formula, space group, case, theory, remark, result, experiment
MgRu2Ge2, I4/mmm, -, N12, without LO-TO splitting, highest phonon wavenumber at q = 0 (without LO–TO splitting) 302 cm-1, -
K3VO3S, P21/m, "V vacancy, in the growth that favours it most", r2SCAN with HSE06 band edges, further charges may be stable, E_form (EF at midgap) 0.92 eV, -
C4HgMnN4S4, I-4, -, r2SCAN, -, shear modulus 4.4 GPa; elastic modulus 11.3 GPa; Poisson ratio 0.29; density 2.85 g cm⁻³; B 6.1 GPa; universal elastic anisotropy index 3.3, -
Fe8MgTi3, R3m, -, PBEsol, doubtful, atomic volume 12.3 Å3/atom, -
In2TeSe2, I41md, F on Se's site, r2SCAN+rVV10 with HSE06 band edges, -, charge-state transition level (-/+) referenced to the VBM 1.29 eV; charge-state transition level (-/+) under the CBM 0.91 eV, -
I4/mcm W2B(101) on Cmcm NbB(111), -, -, r2SCAN+rVV10, -, work per unit area to separate the interface into two free surfaces 6.56 J/m2; d_min (film–substrate) 2.28 Å; CPD 0.142 eV, -
AgCdCsTe2, I-4m2, -, SevenNet-0 (machine-learned potential), -, E_f -0.63 eV atom⁻¹, -
Cl6InNaTl2, I4/m, -, r2SCAN+rVV10, -, electric field gradient Vzz at Na 0.33 ×10²¹ V/m²; EFG asymmetry (Na) 0.00; magnitude of the Na quadrupole coupling constant 0.836 MHz; highest ν_NQR(Na) 0.418 MHz; electric field gradient Vzz at Tl -6.86 ×10²¹ V/m²; EFG asymmetry (Tl) 0.00, -
SSe3Sn4, R-3m, "under uniaxial strain of -3.6% in the [1-100] direction, other dimensions fixed", LC-ωPBE+SOC, "doubtful: the cells may be in different spin or electronic states, so their differences needn't come from the stated change", computed Eg^dir 0.696 eV; elastic strain energy 15.41 meV/atom; axial stress under uniaxial loading (tensile positive) -3.750 GPa, "unstrained SSe3Sn4 (alloy, Pnma): band gap = 0.94 eV (300 K)"
BaCu(TeO3)2, C2/c, at 600 K, r2SCAN, -, ω at 50% κph accumulation (100 nm grains) 43 cm-1; ω at 90% κph accumulation (100 nm grains) 232 cm-1, -
Li2O(111) on BP(111)B, -, -, r2SCAN+rVV10, -, work per unit area to separate the interface into two free surfaces 1.52 J/m2; d_min (film–substrate) 1.34 Å; interface dipole potential -3.42 eV, -
NbO4Sc, I4_1/a, -, BEEF-vdW, -, E_f -3.11 eV atom⁻¹, -
2H-Te2W, -, -, HSE06 + SOC, -, undoped thermopower at 600 K with ∇T along a 27 μV/K; undoped thermopower at 900 K with ∇T along a -41 μV/K; intrinsic Scc(600 K) -801 μV/K; intrinsic Scc(900 K) -539 μV/K, -
BaFeMn2O9Si2, C2, -, r2SCAN+U, -, me* (DOS) 3.2 m_e; effective density of states at the conduction band edge at 300 K 1.5e+20 cm^-3; E(next same-spin CB) − E(lowest CB) 0.52 eV; spin splitting between the conduction band edges 2.29 eV; hole effective mass 27 m_e; hole density-of-states effective mass 8.9 m_e, -
Be2HgTe6Zn3, P3m1, -, PBEsol, -, lowest zone-center optical phonon frequency (negative if imaginary) 18.82 cm-1, -
GaNbO6Sr2, I4/m, "gap: G0W0, wavelength: 193, period: 100, width: 30, height: 150", "r2SCAN with the gap of G0W0 from r2SCAN, with independent particles", -, film RI at 193 nm 2.87; extinction coefficient k of the film at 193 nm 1.12, -
CuTaSe3, Pnma, -, r2SCAN, -, compression modulus 44 GPa, -
Fm-3m BaTe(100) on Aea2 Si2CN4(100), -, -, r2SCAN+rVV10, -, work per unit area to separate the interface into two free surfaces 0.533 J/m2; d_min (film–substrate) 2.63 Å; interface dipole potential -1.04 eV, -
GeLi, I4_1/a, -, r2SCAN, "metallic, and in good metals electrons carry most of the heat", bulk/shear modulus ratio 1.61; P-wave velocity VP 4.59 km s⁻¹; speed of sound (transverse waves) 2.68 km s⁻¹; Debye velocity 2.97 km s⁻¹; θD 344 K; glass limit of κ_lat 0.84 W/(m K), -
CaLa2Sb2, P4/mbm, -, r2SCAN+rVV10, -, compression modulus 54 GPa, -
Sc5Se2, C2/c, -, r2SCAN, -, mean atoms-in-molecules (AIM) basin volume for Sc 18.8 Å^3; mean atoms-in-molecules (AIM) basin volume for Se 30.1 Å^3, -
Co2Ge4Zr3, C2/m, -, r2SCAN, -, stiffness coefficient c46 9.7 GPa, -
AsPdPt3, Cmcm, -, r2SCAN, -, Pd 4d contribution to N(EF) in states per eV per Pd atom 0.34; Pt 5d contribution to N(EF) in states per eV per Pt atom 0.45; As 4s contribution to N(EF) in states per eV per As atom 0.089; As 4p contribution to N(EF) in states per eV per As atom 0.22, -
MnRhSe4Ti, Cm, T = 300 K, r2SCAN, "metallic, and in good metals electrons carry most of the heat; the lattice part leaves out scattering by electrons, so may be too high", phonon thermal conductivity (κph) 1.5 W/(m K); isotopically pure lattice thermal conductivity 1.5 W/(m K); lattice thermal conductivity of a polycrystal with 100 nm grains 1.3 W/(m K); lattice contribution to the thermal diffusivity 0.76 mm²/s; isochoric volumetric heat capacity 1.99 MJ/(m³ K); heat-capacity-weighted anharmonic phonon linewidth as a percentage of frequency 3.2, -